First-principles data

Within GGA-PBEsol, chalcopyrite silver indium sulfide (+2% [100] uniaxial strain) (remark: without LO-TO splitting) is found to have an ω<sub>max</sub>(Γ) of 311 cm⁻¹.
Within HSE06 hybrid DFT, rhombohedral UTlF<sub>6</sub> (R-3) (remark: doubtful; without LO-TO splitting) is found to have an ω<sub>max</sub>(Γ) of 613 cm⁻¹.
Within DFT-LDA, tetragonal BiOI (P4/nmm) (remark: without LO-TO splitting) is found to have an ω<sub>max</sub>(Γ) of 440 cm⁻¹.
LiCaAlN2 (P21/c) was studied in r2SCAN meta-GGA (remark: without LO-TO splitting), where its ω<sub>max</sub>(Γ) equals 706 cm⁻¹.
monoclinic CaCdBa<sub>2</sub>Se<sub>4</sub> (P2/m) was studied in GGA-PBEsol (remark: without LO-TO splitting), where its ω<sub>max</sub>(Γ) equals 204 cm⁻¹.
3R-copper indium oxide (sheared by +1.2% between the [0001] and [1-100] axes) was studied in HSE06 hybrid DFT (remark: without LO-TO splitting), where its ω<sub>max</sub>(Γ) equals 675 cm⁻¹. When unstrained CuInO2 (3-layer polytype, R-3m) is measured, the highest zone-centre phonon is 678 cm⁻¹ (powder, Raman).
Within PET-MAD-S 1.6 (machine-learned potential), hexagonal GaTi<sub>4</sub>C<sub>2</sub>Se (P-6m2) (remark: without LO-TO splitting) is found to have an ω<sub>max</sub>(Γ) of 594 cm⁻¹.
orthorhombic ordered Hg<sub>0.5</sub>Zn<sub>0.5</sub>Te (Pmc2<sub>1</sub>) was studied in r2SCAN+rVV10 (remark: without LO-TO splitting), where its ω<sub>max</sub>(Γ) equals 181 cm⁻¹.
Within GGA-PBEsol, rhombohedral EuOH (R-3m) (remark: without LO-TO splitting) is found to have an ω<sub>max</sub>(Γ) of 925 cm⁻¹.
Within r2SCAN+U, NiCr3(SO4)6 (R3) (remark: without LO-TO splitting) is found to have an ω<sub>max</sub>(Γ) of 1262 cm⁻¹.
Within r2SCAN+rVV10, monoclinic SnCdAg<sub>2</sub>SeS<sub>3</sub> (Cm) (remark: without LO-TO splitting) is found to have an ω<sub>max</sub>(Γ) of 337 cm⁻¹.
Within GGA-PBEsol, B2 AuMg (Pm-3m) (+0.75% biaxial strain in the (001) plane) (remark: without LO-TO splitting) is found to have an ω<sub>max</sub>(Γ) of 205 cm⁻¹.
trigonal NiFe<sub>2</sub>Mn<sub>3</sub> (P3m1) was studied in PET-OMat-S (machine-learned potential) (remark: without LO-TO splitting), where its ω<sub>max</sub>(Γ) equals 267 cm⁻¹.
rhombohedral Nb<sub>4</sub>Ti (R-3m) was studied in HSE12 (remark: without LO-TO splitting), where its ω<sub>max</sub>(Γ) equals 210 cm⁻¹.
chalcopyrite silver aluminum sulfide (I-42d) ((001)-plane biaxial strain: +2.4%, cell clamped out of plane) was studied in r2SCAN meta-GGA (remark: without LO-TO splitting), where its ω<sub>max</sub>(Γ) equals 417 cm⁻¹.
Within MACE-MPA-0 (machine-learned potential), orthorhombic Nb<sub>4</sub>Ta<sub>2</sub>TiZrGe<sub>4</sub> (Pmm2) (remark: without LO-TO splitting) is found to have an ω<sub>max</sub>(Γ) of 279 cm⁻¹.
Within GGA-PBEsol, rhombohedral Mo<sub>2</sub>V<sub>3</sub> (R-3m) (remark: without LO-TO splitting) is found to have an ω<sub>max</sub>(Γ) of 277 cm⁻¹.
Within HISS, cubic Ag<sub>3</sub>Pt (Pm-3m) (+2% [001] uniaxial strain) (remark: without LO-TO splitting) is found to have an ω<sub>max</sub>(Γ) of 175 cm⁻¹.
Within r2SCAN+rVV10, beta-silver iodide (remark: without LO-TO splitting) is found to have an ω<sub>max</sub>(Γ) of 123 cm⁻¹. When AgI (P63mc) is measured, the highest zone-centre phonon is 112 cm⁻¹ (nanostructure, Raman scattering).
monoclinic VMgI<sub>4</sub> (P2/m) was studied in MACE-MPA-0+D3(BJ) (machine-learned potential) (remark: without LO-TO splitting), where its ω<sub>max</sub>(Γ) equals 249 cm⁻¹.
CoAg2Al2 (I4mm) was studied in GGA-PBEsol (remark: without LO-TO splitting), where its ω<sub>max</sub>(Γ) equals 317 cm⁻¹.
Within HSE06 hybrid DFT, tetragonal perovskite potassium niobate (+2% [001] uniaxial strain) (remark: without LO-TO splitting) is found to have an ω<sub>max</sub>(Γ) of 698 cm⁻¹. Experimentally, unstrained KNbO3 (orthorhombic perovskite, Amm2) has a highest zone-centre phonon of 600 cm⁻¹ (ceramic, 300 K, Raman).
cubic InLaF<sub>6</sub> (Fm-3m) was studied in vdW-DF3-opt1 (remark: without LO-TO splitting), where its ω<sub>max</sub>(Γ) equals 582 cm⁻¹.
Within r2SCAN+rVV10, Sr2GeSe3 (C2/c) (remark: has imaginary modes; without LO-TO splitting) is found to have an ω<sub>max</sub>(Γ) of 187 cm⁻¹.